First-principles data

AlInO6Ru in P-31c was studied in r2SCAN, where its heat capacity Cv at 50 K equals 17.1 J/(mol K), its heat capacity Cv at 100 K equals 54.9 J/(mol K), its heat capacity Cv at 200 K equals 122.4 J/(mol K), its heat capacity Cv at 298 K equals 162.9 J/(mol K), its heat capacity Cv at 600 K equals 205.2 J/(mol K) and its heat capacity Cv at 1000 K equals 216.9 J/(mol K).
Within PBEsol+DMFT, layered perovskite MoO4Sr2 in I4/mmm is found to have a Sommerfeld coefficient γ of 12.467 mJ/(mol K²). In experiments on MoO4Sr2 (I4/mmm), the Sommerfeld coefficient is 11.97 mJ/(mol K²) (below 10 K, by heat-pulse calorimetry, on a polycrystal).
Within r2SCAN+rVV10, La2PSe in Pmmn is found to have a ΔE_hull of 6 meV per atom, a cohesive energy Ec of 5.80 eV per atom, a DOS at the Fermi level of 0.34 per eV per atom, a bare Sommerfeld coefficient of 3.16 mJ/(mol K²) and a crystallographic density Dx of 5.78 g/cm³.
CoGe2 in P42/mnm was studied in PBEsol+DMFT, where its Sommerfeld coefficient γ equals 4.149 mJ/(mol K²).
Within r2SCAN, Ca2GeZn in P21/m is found to have a ΔE_hull of 32 meV per atom, a cohesive energy Ec of 2.94 eV per atom, a DOS at the Fermi level of 0.07 per eV per atom, a bare Sommerfeld coefficient of 0.64 mJ/(mol K²) and a crystallographic density Dx of 3.63 g/cm³.
Within PET-MAD, harmonic, on a structure that the potential relaxed and DFT didn't, Ag3GaO4Pd in P-1 is found to have an upper-to-lower edge frequency ratio of the lowest phonon band gap (machine-learning potential, 1 if no gap) of 1.03, a zero-point vibrational energy (ZPVE) from a machine-learning interatomic potential of 53.6 meV per atom and a vibrational entropy at 298 K from a machine-learning potential of 234.9 J/(mol K).
Within r2SCAN+rVV10, Sb2Se6Sn3 in P-3 is found to have a ΔE_hull of 96 meV per atom, a cohesive energy Ec of 3.22 eV per atom, a DOS at the Fermi level of 0.02 per eV per atom, a bare Sommerfeld coefficient of 0.7 mJ/(mol K²), a crystallographic density Dx of 5.56 g/cm³ and a formation enthalpy with spin-orbit coupling of -0.287 eV per atom.
Within r2SCAN, Au8Pd2Sc in C2/m is found to have a ΔE_hull of 23 meV per atom, a cohesive energy Ec of 3.91 eV per atom, a DOS at the Fermi level of 0.39 per eV per atom, a bare Sommerfeld coefficient of 10.1 mJ/(mol K²), a crystallographic density Dx of 16.16 g/cm³ and a formation enthalpy with spin-orbit coupling of -0.319 eV per atom.
O4SrTi2 in Cmcm (on the lattice of CaTi2O4) was studied in PBEsol+DMFT, where its Sommerfeld coefficient γ equals 10.150 mJ/(mol K²).
Within r2SCAN+rVV10, I2O5 in P21/c is found to have a heat capacity Cv at 50 K of 32.2 J/(mol K), a heat capacity Cv at 100 K of 67.9 J/(mol K), a heat capacity Cv at 200 K of 112.0 J/(mol K), a heat capacity Cv at 298 K of 135.8 J/(mol K), a heat capacity Cv at 600 K of 161.7 J/(mol K) and a heat capacity Cv at 1000 K of 169.4 J/(mol K).
Nb4Al3 in P6/mmm was studied in r2SCAN, where its ΔE_hull equals 41 meV per atom, its cohesive energy Ec equals 5.55 eV per atom, its DOS at the Fermi level equals 0.84 per eV per atom, its bare Sommerfeld coefficient equals 13.86 mJ/(mol K²) and its crystallographic density Dx equals 6.41 g/cm³.
DyRu2Si2 in I4/mmm was studied in r2SCAN, where its ΔE_hull equals 0.0 meV per atom, its DOS at the Fermi level equals 0.42 per eV per atom, its bare Sommerfeld coefficient equals 4.90 mJ/(mol K²) and its crystallographic density Dx equals 8.49 g/cm³.
Within r2SCAN, Ga4La2PtZn3 in P-4m2 is found to have a ΔE_hull of 44 meV per atom, a cohesive energy Ec of 3.61 eV per atom, a DOS at the Fermi level of 0.38 per eV per atom, a bare Sommerfeld coefficient of 9.0 mJ/(mol K²), a crystallographic density Dx of 8.07 g/cm³ and a formation enthalpy with spin-orbit coupling of -0.673 eV per atom.
Within r2SCAN, Ga4La2Pt3Zn in P-4m2 is found to have a ΔE_hull of 16 meV per atom, a cohesive energy Ec of 4.74 eV per atom, a DOS at the Fermi level of 0.59 per eV per atom, a bare Sommerfeld coefficient of 13.8 mJ/(mol K²), a crystallographic density Dx of 10.23 g/cm³ and a formation enthalpy with spin-orbit coupling of -0.951 eV per atom.
Ta3Co4Al in P4/mmm was studied in PBEsol+DMFT, where its Sommerfeld coefficient γ equals 19.104 mJ/(mol K²).
Within PBEsol, γ-CuI in F-43m (at 2 GPa) is found to have a mean coefficient of linear thermal expansion at room temperature of 8.947 ×10⁻⁶ K⁻¹, a Grüneisen constant γ at room temperature of 1.034, an isobaric heat capacity at room temperature of 48.70 J/(mol K) and an absolute entropy at 298.15 K of 86.44 J/(mol K). Experiment gives CuI (F-43m) at ambient pressure a linear thermal expansion coefficient of 19.2 10⁻⁶/K and a heat capacity of 54 J/(mol K) (298 K). Experiment gives CuI (marshite, F-43m) at ambient pressure a standard entropy of 96.6 J/(mol K) (298 K).
O12PaRb2U3 in R-3m was studied in r2SCAN, where its ΔE_hull equals 55 meV per atom, its cohesive energy Ec equals 6.49 eV per atom, its DOS at the Fermi level equals 0.59 per eV per atom, its bare Sommerfeld coefficient equals 24.8 mJ/(mol K²), its crystallographic density Dx equals 6.18 g/cm³ and its formation enthalpy with spin-orbit coupling equals -3.300 eV per atom.
InIr2Nb2 in P4/mbm was studied in PBEsol+DMFT, where its Sommerfeld coefficient γ equals 6.635 mJ/(mol K²).
non-crystalline Ti0.5Zr0.35Ta0.15O2.08 was studied in r2SCAN+rVV10 (remark: a learned potential made the glass), where its S_vib(300 K) equals 2.16 k_B per atom and its zero-point energy equals 72.4 meV per atom.
a-Fe0.69Cr0.21Nb0.1 was studied in r2SCAN (remark: a learned potential made the glass; some cells are partly ordered), where its S_vib(300 K) equals 3.68 k_B per atom and its zero-point energy equals 35.0 meV per atom.
MgRh2Sn2Y in P-3m1 was studied in PBEsol+DMFT, where its Sommerfeld coefficient γ equals 7.440 mJ/(mol K²).
AlVW in P3m1 was studied in PBEsol+DMFT, where its Sommerfeld coefficient γ equals 3.030 mJ/(mol K²).
Within r2SCAN, YMg6Zr in P-6m2 is found to have a ΔE_hull of 43 meV per atom, a cohesive energy Ec of 2.52 eV per atom, a DOS at the Fermi level of 0.59 per eV per atom, a bare Sommerfeld coefficient of 11.20 mJ/(mol K²) and a crystallographic density Dx of 2.91 g/cm³.
Ge3Sc2Y3 in P63/mcm was studied in r2SCAN, where its ΔE_hull equals 2 meV per atom, its cohesive energy Ec equals 4.93 eV per atom, its DOS at the Fermi level equals 0.48 per eV per atom, its bare Sommerfeld coefficient equals 9.04 mJ/(mol K²) and its crystallographic density Dx equals 5.19 g/cm³.
Al3Ir2NiTi3 in P-62m was studied in r2SCAN, where its ΔE_hull equals 21 meV per atom, its cohesive energy Ec equals 5.71 eV per atom, its DOS at the Fermi level equals 0.18 per eV per atom, its bare Sommerfeld coefficient equals 3.78 mJ/(mol K²), its crystallographic density Dx equals 8.38 g/cm³ and its formation enthalpy with spin-orbit coupling equals -0.853 eV per atom.
Bi2Sn3Te6 in R3m was studied in r2SCAN+rVV10, where its ΔE_hull equals 30 meV per atom, its cohesive energy Ec equals 3.02 eV per atom, its DOS at the Fermi level equals 0.10 per eV per atom, its bare Sommerfeld coefficient equals 2.6 mJ/(mol K²), its crystallographic density Dx equals 6.92 g/cm³ and its formation enthalpy with spin-orbit coupling equals -0.228 eV per atom.
wolframite-type NbO4Sc was studied in PBEsol, where its lowest q = 0 optical phonon frequency ν_opt (minus sign if imaginary) equals 137.3 cm-1, its mean coefficient of linear thermal expansion at room temperature equals 3.821 ×10⁻⁶ K⁻¹, its Grüneisen constant γ at room temperature equals 0.725, its isobaric heat capacity at room temperature equals 113.34 J/(mol K) and its absolute entropy at 298.15 K equals 104.40 J/(mol K).
Pd5S in C2/m was studied in PBEsol+DMFT, where its Sommerfeld coefficient γ equals 12.150 mJ/(mol K²).
TiW2 in I4/mmm was studied in PBEsol+DMFT, where its Sommerfeld coefficient γ equals 7.404 mJ/(mol K²).
Within r2SCAN+U, Ba3CrO9Zr2 in C2/m is found to have a vib. entropy (50 K) of 24 J/(mol K), a vib. entropy (100 K) of 90 J/(mol K), a vib. entropy (200 K) of 231 J/(mol K), a vib. entropy (298 K) of 344 J/(mol K), a vib. entropy (600 K) of 578 J/(mol K) and a vib. entropy (1000 K) of 762 J/(mol K).
Within r2SCAN, V3Se4 in C2/m is found to have a ΔE_hull of 0.0 meV per atom, a cohesive energy Ec of 4.49 eV per atom, a DOS at the Fermi level of 0.11 per eV per atom, a bare Sommerfeld coefficient of 1.75 mJ/(mol K²) and a crystallographic density Dx of 5.73 g/cm³.
non-crystalline S0.58As0.27In0.15 was studied in r2SCAN+rVV10 (remark: a learned potential made the glass), where its S_vib(300 K) equals 4.09 k_B per atom and its zero-point energy equals 35.9 meV per atom.